Calculated properties

PBEsol+DMFT predicts that hexagonal HfVCN (P-6m2, hexagonal) has a Sommerfeld parameter γ of 1.636 mJ/(mol K²). PBEsol+DMFT gives tetragonal Ti6IrCo (I4/mmm, tetragonal) (strained +2.25% in shear between [110] and [001]) a Sommerfeld parameter γ of 36.424 mJ/(mol K²). r2SCAN predicts that LaCoAl (Pbcm) has a formation energy relative to the convex hull of 107 meV/atom, a cohesive energy of the solid of 4.34 eV atom⁻¹, a N(E_F) of 0.59 per eV per atom, a bare linear specific-heat coefficient γ_b of 4.20 mJ/(mol K²) and a density ρ of 6.23 g/cc. PET-OMat, harmonic, at constant volume, on a structure that the potential relaxed and DFT didn't gives monoclinic Gd2Zn2O5 (Pm, monoclinic) a harmonic heat capacity at 298 K by a learned potential of 188.1 J/(mol K). r2SCAN, harmonic, at constant volume gives tetragonal Ti3Cu4Sn4 (I-42m, tetragonal) a lattice specific heat at 298 K in the harmonic approximation (r2SCAN) of 257 J/(mol K). PBEsol predicts that rhombohedral ScBiAl2O6 (R3, rhombohedral) has an average ε_∞ of 5.341, an average linear thermal expansion coefficient at 300 K of 6.293 10⁻⁶/K, a mode-averaged Grüneisen parameter at T = 300 K of 1.038, a heat capacity at constant pressure (300 K) of 187.2 J/(mol K), an absolute entropy at 298.15 K of 170.1 J/(mol K) and an isotropically averaged refractive index n(λ → ∞) of 2.311. r2SCAN predicts that monoclinic CaMg14Co (Pm, monoclinic) has a formation energy relative to the convex hull of 98 meV/atom, a cohesive energy of the solid of 1.85 eV atom⁻¹, a N(E_F) of 0.39 per eV per atom, a bare linear specific-heat coefficient γ_b of 14.7 mJ/(mol K²) and a density ρ of 2.01 g/cc. r2SCAN predicts that rhombohedral CaPd(CO3)2 (R-3, rhombohedral) has a phonon entropy at 50 K of 11 J/(mol K), a phonon entropy at 100 K of 46 J/(mol K), a phonon entropy at 200 K of 118 J/(mol K), a phonon entropy at 298 K of 175 J/(mol K), a phonon entropy at 600 K of 303 J/(mol K) and a phonon entropy at 1000 K of 416 J/(mol K). PBEsol+DMFT gives a 2D sheet of rhombohedral Hf2VS6 (R-3, rhombohedral) (number of layers: 1) a Sommerfeld parameter γ of 71.721 mJ/(mol K²). r2SCAN+rVV10 predicts that tetragonal CaEu2AsBr3 (P4/mmm, tetragonal) has a formation energy relative to the convex hull of 17 meV/atom, a cohesive energy of the solid of 4.10 eV atom⁻¹, a N(E_F) of 0.05 per eV per atom, a bare linear specific-heat coefficient γ_b of 0.84 mJ/(mol K²) and a density ρ of 4.99 g/cc. r2SCAN gives hexagonal Sc6NiSn2 (P-62m, hexagonal) a formation energy relative to the convex hull of 15 meV/atom, a cohesive energy of the solid of 4.48 eV atom⁻¹, a N(E_F) of 0.66 per eV per atom, a bare linear specific-heat coefficient γ_b of 14.04 mJ/(mol K²), a density ρ of 4.74 g/cc and a formation energy E_f calculated with spin–orbit coupling (SOC) of -0.552 eV atom⁻¹. r2SCAN+rVV10 predicts that tetragonal Ba7ZnBi2O2 (I4/mmm, tetragonal) has a formation energy relative to the convex hull of 37 meV/atom, a cohesive energy of the solid of 3.82 eV atom⁻¹, a N(E_F) of 0.18 per eV per atom, a bare linear specific-heat coefficient γ_b of 5.2 mJ/(mol K²), a density ρ of 5.89 g/cc and a formation energy E_f calculated with spin–orbit coupling (SOC) of -1.472 eV atom⁻¹. r2SCAN gives tetragonal NbMo3 (P4/mmm, tetragonal) a formation energy relative to the convex hull of 1 meV/atom, a cohesive energy of the solid of 5.92 eV atom⁻¹, a N(E_F) of 0.45 per eV per atom, a bare linear specific-heat coefficient γ_b of 4.20 mJ/(mol K²) and a density ρ of 9.79 g/cc. r2SCAN+rVV10 gives monoclinic Li2CePaTe4 (P2/m, monoclinic) a formation energy relative to the convex hull of 44 meV/atom, a cohesive energy of the solid of 4.31 eV atom⁻¹, a N(E_F) of 0.37 per eV per atom, a bare linear specific-heat coefficient γ_b of 6.96 mJ/(mol K²) and a density ρ of 6.22 g/cc. Experiment gives MgSO4 (Cmcm) a linear thermal expansion coefficient of 12.5 10⁻⁶/K (300 K, neutron powder diffraction). Experiment gives MgSO4 (orthorhombic) a standard entropy of 91.6 J/(mol K) (298 K). Experiment gives MgSO4 (phase not stated) a heat capacity of 96.5 J/(mol K) (298 K). LDA predicts that α-magnesium sulfate (MgSO4) has a minimum optical phonon frequency ω_min at the Γ point (imaginary modes negative) of 152.7 cm^-1, an average linear thermal expansion coefficient at 300 K of 10.97 10⁻⁶/K, a mode-averaged Grüneisen parameter at T = 300 K of 1.027, a heat capacity at constant pressure (300 K) of 95.58 J/(mol K) and an absolute entropy at 298.15 K of 85.50 J/(mol K). r2SCAN predicts that monoclinic Fe6Al5 (C2/m, monoclinic) has a formation energy relative to the convex hull of 37 meV/atom, a cohesive energy of the solid of 4.38 eV atom⁻¹, a N(E_F) of 0.39 per eV per atom, a bare linear specific-heat coefficient γ_b of 10.0 mJ/(mol K²) and a density ρ of 5.44 g/cc. r2SCAN gives tetragonal LaCr2P2 (I4/mmm, tetragonal) a formation energy relative to the convex hull of 20 meV/atom, a cohesive energy of the solid of 4.49 eV atom⁻¹, a N(E_F) of 0.49 per eV per atom, a bare linear specific-heat coefficient γ_b of 5.75 mJ/(mol K²) and a density ρ of 5.60 g/cc. When Ag2SO4 (Fddd) is measured, the standard entropy is 200.9 J/(mol K) (298 K). r2SCAN predicts that orthorhombic silver sulfate (Ag2SO4) (Fddd, orthorhombic) has a phonon entropy at 50 K of 37.8 J/(mol K), a phonon entropy at 100 K of 85.4 J/(mol K), a phonon entropy at 200 K of 151.2 J/(mol K), a phonon entropy at 298 K of 198.1 J/(mol K), a phonon entropy at 600 K of 297.5 J/(mol K) and a phonon entropy at 1000 K of 380.8 J/(mol K). r2SCAN+U gives MnIrO4 (I41md) a formation energy relative to the convex hull of 16 meV/atom, a N(E_F) of 0.31 per eV per atom, a bare linear specific-heat coefficient γ_b of 4.32 mJ/(mol K²), a density ρ of 8.49 g/cc and a formation energy E_f calculated with spin–orbit coupling (SOC) of -1.442 eV atom⁻¹. r2SCAN gives orthorhombic Zr5Ga2Si2 (Cmce, orthorhombic) a formation energy relative to the convex hull of 77 meV/atom, a cohesive energy of the solid of 5.59 eV atom⁻¹, a N(E_F) of 0.62 per eV per atom, a bare linear specific-heat coefficient γ_b of 13.05 mJ/(mol K²) and a density ρ of 6.22 g/cc. PBEsol+DMFT predicts that Cr2Ru3Ir3 (Fmmm) has a Sommerfeld parameter γ of 34.696 mJ/(mol K²). r2SCAN+rVV10, harmonic, at constant volume predicts that orthorhombic La3ZnSn2 (Pnma, orthorhombic) has a lattice specific heat at 298 K in the harmonic approximation (r2SCAN) of 146.4 J/(mol K). r2SCAN predicts that ScZrAl4 (F-43m) has a formation energy relative to the convex hull of 2 meV/atom, a cohesive energy of the solid of 4.58 eV atom⁻¹, a N(E_F) of 0.33 per eV per atom, a bare linear specific-heat coefficient γ_b of 4.68 mJ/(mol K²) and a density ρ of 3.81 g/cc. r2SCAN predicts that trigonal LiLaPt2Ge2 (P-3m1, trigonal) has a formation energy relative to the convex hull of 5 meV/atom, a cohesive energy of the solid of 5.06 eV atom⁻¹, a N(E_F) of 0.36 per eV per atom, a bare linear specific-heat coefficient γ_b of 5.04 mJ/(mol K²), a density ρ of 10.15 g/cc and a formation energy E_f calculated with spin–orbit coupling (SOC) of -0.932 eV atom⁻¹.